First-principles data

HSE06 run on (NO)F·4HF (Cc) finished: calculated E_g (direct) = 5.76 eV
r²SCAN run on Y₃Ir₈In (R3m) finished: interband contribution to ε_2 at 3 eV = 14, interband contribution to ε_2 at 5 eV = 8.4
r²SCAN run on Hf3Ru2Ag (P4/mmm) finished: Drude plasma frequency = 3.98 eV, RMS Fermi velocity = 5.07 ×10⁵ m/s, product of electrical resistivity ρ and carrier mean free path λ = 16.7 ×10⁻¹⁶ Ω m², ħω_p,min = 3.09 eV, largest principal plasma frequency = 4.35 eV, ρ × λ (best axis) = 14.0 ×10⁻¹⁶ Ω m²
r²SCAN run on TiMnNiAl (F4̄3m), at 300 K finished: upper cut-off frequency enclosing 50% of the integrated spectral thermal conductivity κ(ω) = 152 cm-1, upper cut-off frequency enclosing 90% of the integrated spectral thermal conductivity κ(ω) = 257 cm-1
PBEsol + SOC run on NiAs-type RhBi (P6₃/mmc) finished: plasma frequency = 5.7 eV, root-mean-square Fermi velocity = 0.61 ×10⁶ m/s, electron–phonon coupling-weighted log-average phonon energy ħω_log = 8.3 meV, coupling-weighted RMS phonon energy = 12 meV, λ⟨ω²⟩ = 120 meV², phonon energy at 50% of the integrated e-ph coupling strength λ = 8.1 meV
r²SCAN run on BaMg₃Ga₂Ge₂O₁₀Cl₂ (C2) finished: ρ_calc = 4.39 g/cm^3, ΔE vs. competing phases = 35 meV atom⁻¹, atomization energy per atom = 5.00 eV/atom
r²SCAN+SOC run on Ba2ZnAl (Imm2), -1.5% biaxial strain in the (100) plane (remark: doubtful: the k-mesh, or the interpolation on it, may be too coarse) finished: electronic DOS in a window of about ±0.2 eV centered on the Fermi energy = 0.758 states/eV per atom, average band velocity magnitude at E_F = 3.781 10⁵ m/s
Boltzmann equation in r²SCAN+rVV10 run on CsNdS₂ (P6₃/mmc) finished: off-diagonal share of the lattice thermal conductivity at 300 K from r2SCAN Boltzmann transport = 2.00 %, lattice thermal conductivity anisotropy ratio κ_max/κ_min at 300 K (BTE, r2SCAN) = 1.79, lowest directional κ_L at 300 K (r2SCAN, phonon BTE) = 2.26 W/mK, average phonon linewidth-to-frequency ratio at 300 K from the Boltzmann transport equation with r2SCAN = 1.70 %, average κ_lat (r2SCAN+vdW, 300 K) = 3.45 W/mK
r²SCAN run on CsN₃S₂O₄ (P2₁/c) finished: C46 = 0.7 GPa
PBEsol run on Mg₂Sc₂Cu (I4/mmm), -1% uniaxial strain along [100] (remark: without LO-TO splitting) finished: top zone-centre optical mode = 259 cm-1
r²SCAN + SOC run on Hf2(CN2)N2 (P-3m1), electrons finished: Seebeck coefficient α for a doping density of 1e+18/cm³ at 300 K = -572 μV K⁻¹, Seebeck coefficient α for a doping density of 1e+19/cm³ at 300 K = -375 μV K⁻¹, Seebeck coefficient α for a doping density of 1e+20/cm³ at 300 K = -189 μV K⁻¹, Seebeck coefficient α for a doping density of 1e+21/cm³ at 300 K = -46 μV K⁻¹
r²SCAN+rVV10 run on Rh(100) [Fm3̄m]/Ga₂O₃(100) [C2/m] interface finished: smallest cross-interface atomic separation = 2.33 angstrom, interfacial dipole energy = 0.571 eV
HSE06 run on Na₂BeGeO₄ (P2₁/c) finished: calculated band gap = 5.74 eV
r²SCAN with HSE06 band edges run on InNbO₄ (C2/m), vacant indium site (Va_In), in the growth that favours it most (remark: further charges may be stable) finished: defect formation energy at the valence band maximum (q = -3) = 10.43 eV
rigid-ion Morse (force field) run on Zn₂SnSiO₆ (R3) finished: min. optical phonon freq. at Γ (imag. as negative) = 135.0 cm-1
r²SCAN run on Pd3Se2 (C2/c) finished: selenium electric field gradient (V_zz) = -5.19 ×10²¹ V/m², quadrupole asymmetry parameter for selenium = 0.76
PBEsol+U run on Sr₄TiRuO₈ (Cmmm) finished: wavenumber of the most intense infrared band = 371 cm-1, intensity of the strongest IR band = 3046 km/mol, IR intensity summed over all modes = 17795 km/mol, max. polar LO freq. = 747 cm-1
r²SCAN run on BaSn(AsO₄)₂ (C2/m) finished: As 4s PDOS per atom integrated over occupied states = 0.5, occupied As 4s band center relative to the valence band maximum = -8.24 eV, As 4p PDOS per atom integrated over occupied states = 1.2, occupied As 4p band center relative to the valence band maximum = -4.37 eV, O 2p PDOS per atom integrated over occupied states = 5.0, occupied O 2p band center relative to the valence band maximum = -2.13 eV
r²SCAN run on Lu₄Zr₃O₁₂ (P1̄), at 600 K finished: upper cut-off frequency enclosing 50% of the integrated spectral thermal conductivity κ(ω) = 53 cm-1, upper cut-off frequency enclosing 90% of the integrated spectral thermal conductivity κ(ω) = 190 cm-1
r²SCAN+rVV10 with HSE06 band edges run on C₃H₃InO₆ (P6₃), nitrogen on the oxygen site (N_O), site 6c at 0.02 0.58 0.76, in equilibrium with the phases into which the crystal would decompose finished: defect formation energy at the valence band maximum (q = +1) = -1.02 eV, defect formation energy at the valence band maximum (q = 0) = 2.76 eV, defect formation energy at the valence band maximum (q = -1) = 6.12 eV
r²SCAN run on NiPS (Pca2₁) finished: volume = 14.2 Å³ per atom; vs experiment: NiPS (P213): volume 14.16 Å³/atom (diffraction)
r²SCAN run on Mg₁₂RhZn₆ (R3̄) finished: Rh 4d PDOS per atom integrated over occupied states = 8.9, Rh 4d-band center vs. E_F (occupied states) = -2.54 eV, Zn 3d PDOS per atom integrated over occupied states = 10, Zn 3d-band center vs. E_F (occupied states) = -7.63 eV
r²SCAN run on Ti₂RuRh (P4/mmm) finished: ΔH_f = -0.81 eV/atom
r²SCAN run on VFeCo₄Ga₂ (P4/mmm) finished: net spin moment = 0.00 Bohr magnetons per atom
HSE06 run on Sc3Al3C2O5 (P63/mmc) finished: optical dielectric constant = 5.57, refractive index = 2.36, linear birefringence = 0.295, below-gap reflectance = 0.164, electronic polarizability = 20.8 Å³ per formula unit
optB86b-vdW run on GaCl (Cmcm) finished: ρ_calc = 3.58 g/cm^3, ΔE vs. competing phases = 15 meV atom⁻¹
r²SCAN run on Ti₆MnRu₅ (Immm) finished: modulus of rigidity = 113 GPa, Young modulus = 290 GPa, negative ratio of transverse to axial strain = 0.28, ρ_calc = 8.27 g/cm^3, B = 224 GPa, A_U = 0.48
SCAN run on WAl₂ (I4/mmm) finished: volume = 15.0 Å³ per atom
r²SCAN run on Mg₃V₂O₈ (R3̄m) finished: 1D u_rms(Mg) at 298 K = 0.078 angstrom, 1D u_rms(V) at 298 K = 0.061 angstrom, 1D u_rms(O) at 298 K = 0.077 angstrom
r²SCAN + SOC run on Ag₂O₃ (Fdd2), hole transport (remark: The undoped crystal's own electrons and holes change the coefficient by 10 μV/K or more up to 10¹⁹ per cm³ at 600 K and up to 10²⁰ at 900 K, and the second set's often at heavier doping and lower temperature too. Those values, of which some even have their sign reversed, hang on the gap, and on giving electrons and holes the same relaxation time. r2SCAN usually makes a gap too narrow. HSE06 gives these bands a gap of 1.71 eV) finished: Seebeck coefficient α for a doping density of 1e+18/cm³ at 900 K = -350 μV K⁻¹, Seebeck coefficient α for a doping density of 1e+19/cm³ at 900 K = -276 μV K⁻¹, Seebeck coefficient α for a doping density of 1e+20/cm³ at 900 K = 332 μV K⁻¹, Seebeck coefficient α for a doping density of 1e+21/cm³ at 900 K = 274 μV K⁻¹
r²SCAN run on PaTeClO₆ (Imma) finished: shortest Cl–O bond length = 1.69 angstrom, shortest Te–O bond length = 1.91 angstrom, shortest Pa–O bond length = 2.09 angstrom
revTPSS run on orthorhombic perovskite NaOsO₃ finished: bulk modulus K = 154 GPa; vs experiment: bulk modulus 152 GPa (orthorhombic perovskite, synchrotron XRD compression to 41 GPa)